At the DFT-HSE06 level, IrRhCdPb [F-43m] (on the lattice of IrRhCdGa) (remark: without LO-TO splitting) shows a highest zone-center phonon of 219 cm⁻¹. At the PET-MAD-S 1.6 (machine-learned potential) level, Ag2CuAsTe4 [I-4] (remark: without LO-TO splitting) shows a highest zone-center phonon of 188 cm⁻¹. According to rVV10, ScTiO [No. 129] (remark: without LO-TO splitting) has a highest zone-center phonon of 419 cm⁻¹. According to DFT-r2SCAN, CdLu2SiO6 [No. 148] (remark: without LO-TO splitting) has a highest zone-center phonon of 741 cm⁻¹. According to r2SCAN+U, InVF3 [No. 221] (remark: without LO-TO splitting) has a highest zone-center phonon of 434 cm⁻¹. According to PET-OMAD-S+D3(BJ) (machine-learned potential), Ga2Se2S [Cm] (-3% biaxial strain in the (100) plane) (remark: without LO-TO splitting) has a highest zone-center phonon of 358 cm⁻¹. At the DFT-r2SCAN level, Sr2BiAlS5 [No. 36] (remark: without LO-TO splitting) shows a highest zone-center phonon of 498 cm⁻¹. According to r2SCAN+rVV10, Sc2GeBr2 [No. 166] (remark: without LO-TO splitting) has a highest zone-center phonon of 289 cm⁻¹. At the DFT-r2SCAN level, Rb4ZnSb2 [R-3m] (remark: without LO-TO splitting) shows a highest zone-center phonon of 282 cm⁻¹. At the DFT-r2SCAN level, hexagonal Ni3Sn (+0.8% equibiaxial strain in (0001)) (remark: without LO-TO splitting) shows a highest zone-center phonon of 272 cm⁻¹. At the MACE-MPA-0 (machine-learned potential) level, LaCuO3 [No. 167] (uniaxial strain ∥ [11-20]: -1.2%) (remark: without LO-TO splitting) shows a highest zone-center phonon of 505 cm⁻¹. According to HSE06+D3(BJ), ordered GaSe0.25S0.75 [No. 8] (remark: without LO-TO splitting) has a highest zone-center phonon of 373 cm⁻¹. When ScVO4 (I41/a) is measured, the highest zone-centre phonon is 826.1 cm⁻¹ (powder, Raman). According to DFT-PBEsol, scandium orthovanadate (ScVO4) [No. 12] (remark: without LO-TO splitting) has a highest zone-center phonon of 907 cm⁻¹. At the DFT-r2SCAN level, TiRhCuGa [No. 216] (remark: without LO-TO splitting) shows a highest zone-center phonon of 244 cm⁻¹. At the PET-OMat-S (machine-learned potential) level, Ir2Tl5 [No. 15] (remark: without LO-TO splitting) shows a highest zone-center phonon of 143 cm⁻¹. According to rev-vdW-DF2, TlVBr6 [No. 12] (remark: without LO-TO splitting) has a highest zone-center phonon of 232 cm⁻¹. According to DFT-HSE06, YSc2InN [No. 123] (uniaxial strain ∥ [110]: +0.75%) (remark: without LO-TO splitting) has a highest zone-center phonon of 478 cm⁻¹. According to MACE-MPA-0 (machine-learned potential), Cs4CrSnBr12 [No. 166] (remark: without LO-TO splitting) has a highest zone-center phonon of 206 cm⁻¹. Measurements on unstrained TaNO (P21/c) find a highest zone-centre phonon of 835 cm⁻¹ (powder, Raman at ambient conditions). According to DFT-PBEsol, β-TaNO [No. 14] ((010)-plane biaxial strain: +1.6%, cell clamped out of plane) (remark: without LO-TO splitting) has a highest zone-center phonon of 800 cm⁻¹. According to DFT-r2SCAN, lanthanum ditelluride (LaTe2) [No. 12] (uniaxial strain ∥ [100]: +1.5%, transverse dimensions constant) (remark: without LO-TO splitting) has a highest zone-center phonon of 151 cm⁻¹. At the PET-OMat-S (machine-learned potential) level, Rh2Ni2AsP [No. 99] (remark: without LO-TO splitting) shows a highest zone-center phonon of 439 cm⁻¹. According to DFT-r2SCAN, Cu2MgSiSe2S2 [No. 42] (remark: without LO-TO splitting) has a highest zone-center phonon of 467 cm⁻¹. According to DFT-PBEsol, NiBiTe [Pmn21] (remark: without LO-TO splitting) has a highest zone-center phonon of 210 cm⁻¹. At the DFT-PBEsol level, Zn2HfO4 [No. 12] (+1% equibiaxial strain in (010)) (remark: without LO-TO splitting) shows a highest zone-center phonon of 710 cm⁻¹. At the r2SCAN+U level, Ni3Ti3Te2O16 [Cm] (remark: without LO-TO splitting) shows a highest zone-center phonon of 772 cm⁻¹. At the DFT-HSE06 level, L12 VPt3 (remark: without LO-TO splitting) shows a highest zone-center phonon of 203 cm⁻¹. According to SevenNet-l3i5 (machine-learned potential), FeNi5 [No. 65] (remark: without LO-TO splitting) has a highest zone-center phonon of 272 cm⁻¹. At the DFT-PBEsol level, CrCo5Al4 [No. 123] (remark: without LO-TO splitting) shows a highest zone-center phonon of 410 cm⁻¹. At the PET-OMat-S (machine-learned potential) level, Sc2AuIn [No. 123] (pressure: 2 GPa) (remark: without LO-TO splitting) shows a highest zone-center phonon of 225 cm⁻¹. According to DFT-r2SCAN, beta-zinc tetraborate (remark: without LO-TO splitting) has a highest zone-center phonon of 1189 cm⁻¹. According to PET-OMat-S (machine-learned potential), InGa2AlAs4 [No. 38] (remark: without LO-TO splitting) has a highest zone-center phonon of 333 cm⁻¹. According to EAM (force field), NiAg3 [No. 129] (remark: without LO-TO splitting) has a highest zone-center phonon of 232 cm⁻¹.